DFT results

Q: What does r²SCAN give for PtRh₅V₂ (#38)?
A: The E_above_hull is 0.0 meV per atom, the cohesive energy E_c is 5.73 eV per atom, the Fermi-level density of states is 0.58 per eV per atom, the unrenormalised electronic heat capacity coefficient is 11.04 mJ/(mol K²), the density is 12.39 g cm⁻³ and the ΔE_f with SOC is -0.452 eV per atom.

Task: estimate the r²SCAN result for FeNiAu2 (P4mm).
Answer: E_above_hull 78 meV per atom, cohesive energy E_c 4.02 eV per atom, Fermi-level density of states 0.44 per eV per atom, unrenormalised electronic heat capacity coefficient 4.12 mJ/(mol K²), density 14.48 g cm⁻³ and ΔE_f with SOC 0.017 eV per atom

Task: estimate the r²SCAN result for RhMg₁₁Sr (#12).
Answer: E_above_hull 42 meV per atom, cohesive energy E_c 2.12 eV per atom, Fermi-level density of states 0.53 per eV per atom, unrenormalised electronic heat capacity coefficient 16.2 mJ/(mol K²) and density 2.53 g cm⁻³

Q: What does r²SCAN give for VLaB₄ (#191)?
A: The E_above_hull is 149 meV per atom, the cohesive energy E_c is 6.11 eV per atom, the Fermi-level density of states is 0.20 per eV per atom, the unrenormalised electronic heat capacity coefficient is 2.88 mJ/(mol K²) and the density is 6.19 g cm⁻³.

Q: What does PET-OMAD-S (machine-learned potential) give for TlAgS (#62)?
A: The minimum optical phonon frequency ω_min at the Γ point (imaginary modes negative) is 24.47 cm-1, the directionally averaged linear coefficient of thermal expansion (CTE) at 300 K is 29.88 ppm/K, the Grüneisen coefficient at a temperature of 300 K is 1.288, the isobaric heat capacity at 300 K is 74.82 J/(mol K) and the entropy at 298.15 K is 152.07 J/(mol K).
Measurements on it find a standard entropy of 136.7 J/(mol K) (298 K, EMF).

Task: estimate the r²SCAN result for Fe₃Ti₃N (#227).
Answer: E_above_hull 7 meV per atom, cohesive energy E_c 5.42 eV per atom, Fermi-level density of states 0.47 per eV per atom, unrenormalised electronic heat capacity coefficient 7.70 mJ/(mol K²) and density 6.26 g cm⁻³

Task: estimate the PBEsol+DMFT result for CoHoC (#131).
Answer: Sommerfeld parameter γ 17.556 mJ/(mol K²)

Task: estimate the PBEsol+DMFT result for NiRhBa₂ (#160).
Answer: Sommerfeld parameter γ 8.556 mJ/(mol K²)

Task: estimate the r2SCAN+U result for ZnNiF4 (P-1).
Answer: 50 K vibrational entropy 10.2 J/(mol K), 100 K vibrational entropy 38.4 J/(mol K), 200 K vibrational entropy 99.0 J/(mol K), 298 K vibrational entropy 146.4 J/(mol K), 600 K vibrational entropy 241.8 J/(mol K) and 1000 K vibrational entropy 316.2 J/(mol K)

Task: estimate the PBEsol+DMFT result for a Heusler Fe₂TiSi(110) slab (9.9 Å thick).
Answer: Sommerfeld parameter γ 11.192 mJ/(mol K²)

Q: What does GGA-PBEsol give for SnSi5 (P3m1)?
A: The entropy at 298.15 K is 142.68 J/(mol K).

Task: estimate the r²SCAN result for Sn₂Ga₂La₅ (#64).
Answer: E_above_hull 59 meV per atom, cohesive energy E_c 4.28 eV per atom, Fermi-level density of states 0.64 per eV per atom, unrenormalised electronic heat capacity coefficient 13.59 mJ/(mol K²), density 6.17 g cm⁻³ and ΔE_f with SOC -0.740 eV per atom

Q: What does GGA-PBEsol give for AlNiRuTi (#99)?
A: The entropy at 298.15 K is 105.88 J/(mol K).

Task: estimate the r²SCAN result for PdZrF6 (R-3).
Answer: 50 K vibrational entropy 23.2 J/(mol K), 100 K vibrational entropy 70.4 J/(mol K), 200 K vibrational entropy 155.2 J/(mol K), 298 K vibrational entropy 219.2 J/(mol K), 600 K vibrational entropy 346.4 J/(mol K) and 1000 K vibrational entropy 445.6 J/(mol K)

Q: What does r²SCAN give for Pt₃Pd₁₂Ni (#123)?
A: The E_above_hull is 28 meV per atom, the cohesive energy E_c is 4.44 eV per atom, the Fermi-level density of states is 1.30 per eV per atom, the unrenormalised electronic heat capacity coefficient is 49.1 mJ/(mol K²), the density is 13.49 g cm⁻³ and the ΔE_f with SOC is -0.013 eV per atom.

Q: What does r2SCAN+rVV10 give for non-crystalline Si₀.₅₈La₀.₃Ca₀.₁₂O₁.₇₃ (remark: a learned potential made the glass)?
A: The phonon contribution to the entropy at 300 K is 2.18 k_B per atom and the zero-point energy (ZPE) is 84.8 meV per atom.

Q: What does r²SCAN give for Hf₂MgO₅ (#63)?
A: The isochoric molar heat capacity at 50 K is 22.4 J/(mol K), the isochoric molar heat capacity at 100 K is 61.6 J/(mol K), the isochoric molar heat capacity at 200 K is 120.0 J/(mol K), the isochoric molar heat capacity at 298 K is 152.0 J/(mol K), the isochoric molar heat capacity at 600 K is 184.8 J/(mol K) and the isochoric molar heat capacity at 1000 K is 193.6 J/(mol K).

Q: What does r²SCAN give for PdY₃ (#62)?
A: The 50 K vibrational entropy is 26.8 J/(mol K), the 100 K vibrational entropy is 72.8 J/(mol K), the 200 K vibrational entropy is 134.4 J/(mol K), the 298 K vibrational entropy is 172.8 J/(mol K), the 600 K vibrational entropy is 241.6 J/(mol K) and the 1000 K vibrational entropy is 292.4 J/(mol K).

Q: What does r²SCAN give for Mo5Fe (Cmmm)?
A: The E_above_hull is 99 meV per atom, the cohesive energy E_c is 5.37 eV per atom, the Fermi-level density of states is 0.64 per eV per atom, the unrenormalised electronic heat capacity coefficient is 9.06 mJ/(mol K²) and the density is 9.82 g cm⁻³.

Q: What does PBEsol+DMFT give for NiB (nickel monoboride) (#12)?
A: The Sommerfeld parameter γ is 0.822 mJ/(mol K²).

Q: What does r²SCAN give for In₂RhBa₂ (#12)?
A: The E_above_hull is 29 meV per atom, the cohesive energy E_c is 3.37 eV per atom, the Fermi-level density of states is 0.63 per eV per atom, the unrenormalised electronic heat capacity coefficient is 7.40 mJ/(mol K²) and the density is 6.23 g cm⁻³.

Task: estimate the r²SCAN result for IrGaAl (Pnma).
Answer: E_above_hull 38 meV per atom, cohesive energy E_c 5.19 eV per atom, Fermi-level density of states 0.16 per eV per atom, unrenormalised electronic heat capacity coefficient 1.14 mJ/(mol K²), density 10.79 g cm⁻³ and ΔE_f with SOC -0.651 eV per atom

Task: estimate the r²SCAN result for Ta5Sb (Cmmm).
Answer: E_above_hull 71 meV per atom, cohesive energy E_c 7.12 eV per atom, Fermi-level density of states 0.67 per eV per atom, unrenormalised electronic heat capacity coefficient 9.48 mJ/(mol K²), density 15.44 g cm⁻³ and ΔE_f with SOC -0.075 eV per atom

Q: What does PBEsol+DMFT give for InRh₂Mg (#225) (in the MgNi₂In lattice)?
A: The Sommerfeld parameter γ is 3.120 mJ/(mol K²).

Task: estimate the PBEsol+DMFT result for Co₇Mn (#225) (pressure: 9 GPa).
Answer: Sommerfeld parameter γ 82.08 mJ/(mol K²)

Task: estimate the r²SCAN result for RuNiCoNb (#47).
Answer: E_above_hull 27 meV per atom, cohesive energy E_c 5.72 eV per atom, Fermi-level density of states 0.54 per eV per atom, unrenormalised electronic heat capacity coefficient 5.12 mJ/(mol K²) and density 9.94 g cm⁻³

Q: What does r²SCAN give for orthorhombic sodium borohydride (NaBH4)?
A: The 50 K vibrational entropy is 6.0 J/(mol K), the 100 K vibrational entropy is 23.4 J/(mol K), the 200 K vibrational entropy is 57.0 J/(mol K), the 298 K vibrational entropy is 82.8 J/(mol K), the 600 K vibrational entropy is 141.6 J/(mol K) and the 1000 K vibrational entropy is 197.4 J/(mol K).
In experiments on NaBH4 (Fm-3m), the standard entropy is 101.3 J/(mol K) (298 K).

Q: What does PBEsol+DMFT at 600 K with a fixed double counting give for BiIn₂V₉ (#165) (double counting: fixed, bands: pbesol, kelvin: 600)?
A: The magnetic-ion character at the poorer band edge in DMFT, set to 0 if gapless or if a wide band determines the gap is 0.00 % and the electronic heat capacity coefficient by DMFT is 82 mJ/(mol K²).

Q: What does r²SCAN give for Pd3CuGe2 (Ibam)?
A: The E_above_hull is 83 meV per atom, the cohesive energy E_c is 4.31 eV per atom, the Fermi-level density of states is 0.49 per eV per atom, the unrenormalised electronic heat capacity coefficient is 7.02 mJ/(mol K²) and the density is 9.79 g cm⁻³.

Task: estimate the r²SCAN result for Pt₃PdMn₂ (#26).
Answer: E_above_hull 7 meV per atom, cohesive energy E_c 5.16 eV per atom, Fermi-level density of states 0.43 per eV per atom, unrenormalised electronic heat capacity coefficient 6.12 mJ/(mol K²), density 14.9 g cm⁻³ and ΔE_f with SOC -0.540 eV per atom

Q: What does r2SCAN, harmonic, at constant volume give for TaGe₂ (tantalum digermanide) (#62)?
A: The C_V(298 K) from r2SCAN harmonic phonons is 70.8 J/(mol K).

Q: What does r²SCAN give for Zr₂PdS₄ (#227)?
A: The E_above_hull is 49 meV per atom, the cohesive energy E_c is 5.40 eV per atom, the Fermi-level density of states is 0.13 per eV per atom, the unrenormalised electronic heat capacity coefficient is 2.17 mJ/(mol K²) and the density is 4.73 g cm⁻³.